DFT results

Task: estimate the r²SCAN+SOC result for Al₂V₃Mo₂ (space group C2/m, monoclinic) (using the Hf₂V₃Mo₂ cell parameters).
Answer: electronic DOS in a window of about ±0.2 eV centered on the Fermi energy 0.732 states/eV per atom

Task: estimate the r²SCAN+rVV10 result for Bi₂O₃–Nb₂O₅–TiO₂ glass (60.7 mol% Bi₂O₃, 17.9 mol% Nb₂O₅, 21.4 mol% TiO₂) (remark: a learned potential made the glass; this method failed its lab check; its conductivities tend to be low).
Answer: thermal conductivity at room temperature from Allen-Feldman theory 0.575 W/(m·K) and thermal diffusivity at room temperature 0.274 mm²/s

Q: What does r²SCAN give for MnNi₆Al (space group P4/mmm, tetragonal)?
A: The elastic modulus c11 is 356 GPa, the elastic modulus c12 is 64.3 GPa, the elastic modulus c13 is 157 GPa, the elastic modulus c33 is 268 GPa, the elastic modulus c44 is 144 GPa and the elastic modulus c66 is 53.1 GPa.

Task: estimate the r²SCAN+rVV10 result for Fr₂GeP₂ (space group Ibam, orthorhombic).
Answer: splitting of the top two valence bands 0.40 eV

Task: estimate the r²SCAN result for CrRhAs (space group P6̄2m, hexagonal) (two-up, one-down spin sequence).
Answer: calculated band gap E_g 0.00 eV
Measurements on CrRhAs (P-62m) find a band gap of 0 eV (a metal, no gap).

Q: What does r²SCAN + SOC give for LaCuSnSe₃ (space group P2₁/m, monoclinic) (remark: The undoped crystal's own electrons and holes change the coefficient by 10 μV/K or more up to 10¹⁸ per cm³ at 900 K, and the second set's often at heavier doping and lower temperature too. Those values hang on the gap, and on giving electrons and holes the same relaxation time. r2SCAN usually makes a gap too narrow)?
A: The thermoelectric power of the undoped crystal at 600 K with density-of-states scattering is -461 μV K⁻¹ and the thermoelectric power of the undoped crystal at 900 K with density-of-states scattering is -412 μV K⁻¹.

Task: estimate the r²SCAN+rVV10 result for Pb₂HgO₂I₂ (space group C2/m, monoclinic) (temperature: 300 K).
Answer: median heat-carrier MFP 9.9 nm, median group velocity of heat-carrying phonons 1.2 km/s and median lifetime of the phonons responsible for heat conduction 8.5 ps

Task: estimate the r²SCAN result for Hf₃C₂ (space group R3̄m, rhombohedral).
Answer: L* (CIELAB colour) 71, a* 0.00, b* -1 and metric chroma C*_ab 1

Q: What does r²SCAN give for La₃Zn (space group Immm, orthorhombic)?
A: The electric field gradient V_zz at Zn is 1.31 ×10²¹ V/m², the electric field gradient asymmetry η at the zinc nucleus is 0.48, the magnitude of C_Q(Zn) is 3.87 MHz and the position of the highest-frequency peak in the zinc NQR spectrum is 1.12 MHz.

Q: What does r²SCAN give for InIr₄Se₈ (space group F4̄3m, cubic)?
A: The bare plasma frequency ω_pl is 1.49 eV, the v_F,rms is 1.72 ×10⁵ m/s and the interconnect figure of merit ρλ is 40.6 ×10⁻¹⁶ Ω m².

Q: What does SevenNet-l3i5 (machine-learned potential) give for Sr₂CaGaN₃ (space group P4/mmm, tetragonal)?
A: The elastic stiffness coefficient c44 is 34.02 GPa, the ν (Hill average) is 0.307, the aggregate compressional wave velocity V_P is 4.864 km/s, the isotropic aggregate V_S is 2.567 km/s and the θ_D^el is 321.0 K.

Task: estimate the r²SCAN result for Nb₄W₃ (space group Cm, monoclinic).
Answer: average net Bader charge per Nb atom 0.42 e and average net Bader charge per W atom -0.56 e

Task: estimate the r²SCAN+rVV10 result for FrYbMnSe₃ (space group Cmcm, orthorhombic).
Answer: Yb 5d PDOS per atom integrated over occupied states 2.0, Yb 4f PDOS per atom integrated over occupied states 13.4, occupied Yb 4f band centre relative to E_F -1.26 eV, Mn 3d PDOS per atom integrated over occupied states 5.3, occupied Mn 3d band centre relative to E_F -2.90 eV and Se 4p PDOS per atom integrated over occupied states 4.8

Task: estimate the r²SCAN+rVV10 result for PaSnBr₆ (space group C2/m, monoclinic).
Answer: Pa 6d PDOS per atom integrated over occupied states 2.2, Pa 5f PDOS per atom integrated over occupied states 1.8, occupied Pa 5f band center relative to the valence band maximum -1.23 eV, Sn 5s PDOS per atom integrated over occupied states 1.9, occupied Sn 5s band center relative to the valence band maximum -6.14 eV and Sn 5p PDOS per atom integrated over occupied states 1.4

Task: estimate the r²SCAN+U and HSE06 result for tetragonal bismuth cobaltate.
Answer: elastic modulus c11 183 GPa, elastic modulus c12 96.5 GPa, elastic modulus c13 48.9 GPa, elastic modulus c33 102 GPa, elastic modulus c44 19.9 GPa and elastic modulus c66 92.9 GPa

Q: What does r²SCAN give for Ti₆BBi₂ (space group P6̄2m, hexagonal)?
A: The L* (CIELAB colour) is 73, the a* is 8, the b* is -3 and the metric chroma C*_ab is 9.

Task: estimate the r²SCAN result for La₆CoAg₂ (space group P2₁/c, monoclinic).
Answer: average Bader volume of La 31.1 Å³, average Bader volume of Co 22.9 Å³ and average Bader volume of Ag 37.4 Å³

Q: What does r²SCAN give for HfTa₃C₂As₂ (space group P3m1, trigonal)?
A: The bulk modulus K is 220 GPa.

Task: estimate the r²SCAN+rVV10 result for VH₂(111) deposited on PtSi(011).
Answer: work of separation 1.79 J m-2, shortest interatomic distance across the interface 1.81 angstrom and Φ(VH₂) − Φ(PtSi) -0.53 eV

Task: estimate the DD-RSH-CAM result for O replacing Cl (O_Cl) in SiS2-type beryllium dichloride.
Answer: ε(+/0) − E_v 2.48 eV, donor ionization energy (+/0) 7.66 eV, acceptor ionization energy (0/−) 4.11 eV and E_c − ε(0/−) 6.03 eV

Q: What does HSE06 + SOC give for holes in CuAlTe₂ (copper aluminium ditelluride) (space group Pm, monoclinic)?
A: The max. power factor/τ (Seebeck magnitude ≥ 100 μV/K, T = 300 K) is 3.4 ×10¹⁰ W/(m K² s) and the max. power factor/τ (Seebeck magnitude ≥ 100 μV/K, T = 600 K) is 23 ×10¹⁰ W/(m K² s).

Q: What does DD-r²SCANH give for cotunnite (lead dichloride)?
A: The calculated smallest direct gap is 5.700 eV.
In experiments on it, the band gap is 4.86 eV (probably a direct gap, at an unstated temperature, from optical spectra, on microcrystals embedded in NaCl).

Task: estimate the r²SCAN result for CaScAlSiO₆ (space group P2₁/c, monoclinic) (temperature: 600 K).
Answer: ω at 50% κ_ph accumulation (100 nm grains) 97 cm⁻¹ and ω at 90% κ_ph accumulation (100 nm grains) 346 cm⁻¹

Task: estimate the AM05 result for Mg2Sc6O (space group Fm-3m) (remark: doubtful: it includes the strain energy of another functional's geometry).
Answer: formation energy -0.68 eV atom⁻¹

Task: estimate the r²SCAN+rVV10 result for ZrO₂–Ta₂O₅–Al₂O₃ glass (67.5 mol% ZrO₂, 22.5 mol% Ta₂O₅, 9.9 mol% Al₂O₃) (remark: a learned potential made the glass).
Answer: κ_min (Cahill-Pohl, 300 K) 0.95 W/(m·K), high-temperature minimum thermal conductivity (Cahill model) 1.1 W/(m·K), longitudinal sound speed c_L 5.11 km/s and transverse sound speed c_T 2.69 km/s

Q: What does r²SCAN+U give for Ag₂Ni(BO₃)₂ (space group C2/m, monoclinic)?
A: The mean atomic volume is 10.7 Å3/atom.

Task: estimate the r²SCAN shifted to the HSE06 gap result for TlAsO4 (space group Cmcm).
Answer: refractive index n_a at 589 nm 1.99, refractive index along the b axis at 589 nm 2.06 and real part of the refractive index for E ∥ c at 589 nm 2.05

Task: estimate the TASK result for Mo₃Al₄ (space group I4/mmm, tetragonal).
Answer: electronic DOS in a window of about ±0.2 eV centered on the Fermi energy 0.598 states/eV per atom

Task: estimate the r²SCAN result for ScVO₂(SeO₃)₂ (space group P2₁/c, monoclinic).
Answer: modulus of rigidity 27.5 GPa, elastic modulus 67.7 GPa, Poisson's ratio ν 0.23, mass density 3.60 g cm⁻³, incompressibility K 38.2 GPa and elastic anisotropy index Aᵁ 0.99
Experiment gives it a density of 3.647 g/cm³ (β, calculated from X-ray cell).

Q: What does HSE06 give for MnSnO₃ (manganese metastannate) (space group R3c, rhombohedral)?
A: The calculated band gap E_g is 2.05 eV.

Task: estimate the PET-OMat-S (machine-learned potential) result for Cu substituting for Co (12-fold site) in Ti4Co7Ge3Si3 (space group R3m) (1 in 14).
Answer: substitutional energy 0.74 eV

Q: What does DD-RSH-CAM give for GaVO4 (space group I41/a)?
A: The calculated smallest direct gap is 5.639 eV.